[hybrid DFT (HSE06)] indium hafnium bromide In2HfBr6 (space group P-3, No. 147): theoretical band gap = 3.10 eV
[DFT-PBEsol] scandium copper sulfide ScCuS2 (space group P3m1, No. 156), uniaxially strained by +1.6% along [0001]: theoretical band gap = 0.71 eV; vs experimental value: unstrained ScCuS2 (P3m1): band gap 2.05 eV (powder, diffuse reflection spectroscopy)
[DFT-PBEsol] SrRh2 (space group Fd-3m): theoretical band gap = 0.00 eV; vs experimental value: band gap 0 eV (C15, a metal, no gap)
[DFT-PBEsol] MnFe (space group P4/mmm), (101) surface, 11.9 Å film (remark: doubtful): theoretical band gap = 0.00 eV
[hybrid DFT (HSE06)] InGeTe3 (space group R-3, No. 148): theoretical band gap = 1.15 eV
[PBE0] wurtzite boron nitride: theoretical band gap = 7.29 eV; vs experimental value: BN (phase not stated): band gap 6.4 eV (300 K, indirect)
[hybrid DFT (HSE06)] Na2Li3(N3)5 (space group C2/m): theoretical band gap = 5.00 eV
[DFT-PBE] ZrRh3B2 (space group P6/mmm): theoretical band gap = 0.00 eV
[HSEsol] cesium tin bromide CsSn2Br5 (space group I4/mcm, No. 140): theoretical band gap = 3.01 eV; vs experimental value: band gap 3.3 eV (powder, diffuse reflectance)
[hybrid DFT (HSE06)] strontium lutetium gold telluride SrLuAuTe3 (space group Cmcm, No. 63): theoretical band gap = 1.28 eV
[HSE06@PBE] rutile SnO2 (space group P42/mnm), -2.4% biaxial strain in the (001) plane: theoretical band gap = 2.95 eV; vs experimental value: unstrained SnO2 (rutile, P42/mnm): band gap 3.7 eV
[hybrid DFT (HSE06)] cesium scandium antimonide Cs3ScSb2 (space group Ibam, No. 72): theoretical band gap = 1.23 eV